Calculated properties

1. C₂₀H₂₈N₂O₄ (P-1): r²SCAN+rVV10 formation energy -0.24 eV atom⁻¹
2. MgGa₂SiSb₄ (I-42m): r²SCAN+D3(BJ)-ATM formation energy -0.15 eV atom⁻¹
3. HfMn₂As₂ (I4/mmm): r2SCAN meta-GGA formation energy -0.14 eV atom⁻¹
4. Ba2ScSb2 (Ibam): r²SCAN+rVV10 formation energy -1.17 eV atom⁻¹
5. TaCo₂B₂ (Cmc2₁): r2SCAN meta-GGA formation energy -0.46 eV atom⁻¹
6. Rb₃TlOs₂O₈ (P-3m1): r2SCAN meta-GGA formation energy -1.35 eV atom⁻¹
7. Ag₇ZnF₁₂ (R-3): r2SCAN meta-GGA formation energy -1.36 eV atom⁻¹
8. Ta₂NbSb (Ama2): r2SCAN meta-GGA formation energy -0.23 eV atom⁻¹
9. Sr2(PO4)I (P21/c): r2SCAN meta-GGA formation energy -2.96 eV atom⁻¹
10. FeCo5Pd2N2 (I4/mmm): r2SCAN meta-GGA formation energy -0.05 eV atom⁻¹
11. NiAs-type AuSn: r²SCAN+rVV10 formation energy -0.14 eV atom⁻¹; vs expt.: formation enthalpy = -30.5 kJ/mol (at 273 K, by metal solution calorimetry)
12. MgFe₄(PO₄)₄ (P1): r²SCAN+U formation energy -2.23 eV atom⁻¹
13. ZrWNb₂N₄ (P3m1): r2SCAN meta-GGA formation energy -1.12 eV atom⁻¹
14. Zn₄SSe₂Te (R3m): optB88-vdW (remark: doubtful: it includes the strain energy of another functional's geometry) formation energy -0.67 eV atom⁻¹
15. Tl₃SeAt (R-3m): r²SCAN+rVV10 formation energy -0.47 eV atom⁻¹
16. Sr2Cu4AgAs3 (P-4m2): r2SCAN meta-GGA formation energy -0.53 eV atom⁻¹
17. RuO₂ (Pa-3): optB88-vdW (remark: doubtful: it includes the strain energy of another functional's geometry) formation energy -1.33 eV atom⁻¹; vs expt.: RuO2 (P42/mnm): formation enthalpy = -72.8 kcal/mol (298 K)
18. Sn₄S₂TeSe (Pm): SCAN (remark: doubtful: it includes the strain energy of another functional's geometry) formation energy -0.36 eV atom⁻¹
19. AcSnGe (Cmcm): r2SCAN meta-GGA formation energy -0.67 eV atom⁻¹
20. LaCu₂Zn₃ (P6/mmm): r2SCAN meta-GGA formation energy -0.31 eV atom⁻¹
21. La2AgZn3 (Fmmm): r2SCAN meta-GGA formation energy -0.36 eV atom⁻¹
22. FrCrVF₆ (Imma): r²SCAN+U formation energy -3.10 eV atom⁻¹
23. Rb₂MoO₂S₂ (C2/c): r2SCAN meta-GGA formation energy -1.74 eV atom⁻¹
24. Y₃Al₄ (Cmcm): r2SCAN meta-GGA formation energy -0.47 eV atom⁻¹
25. KCoInCl6 (C2): r²SCAN+U+rVV10 formation energy -1.48 eV atom⁻¹
26. NdAlGe (I4₁md): r2SCAN meta-GGA formation energy -0.78 eV atom⁻¹
27. Fe₃Rh₄Zn (R-3m): r2SCAN meta-GGA formation energy -0.34 eV atom⁻¹
28. Fe₄AlSi₃ (P4/mmm): r2SCAN meta-GGA formation energy -0.29 eV atom⁻¹
29. KLiPuBr₆ (P-31c): r²SCAN+U formation energy -1.73 eV atom⁻¹
30. Ta₄₈ReSi₁₅ (P1): r2SCAN meta-GGA formation energy -0.44 eV atom⁻¹
31. CaRuFeGe2 (I-4m2): PET-OMat-S (machine-learned potential) formation energy -0.39 eV atom⁻¹
32. C₂H₉N₅O₇ (P-1): r²SCAN+rVV10 formation energy -0.29 eV atom⁻¹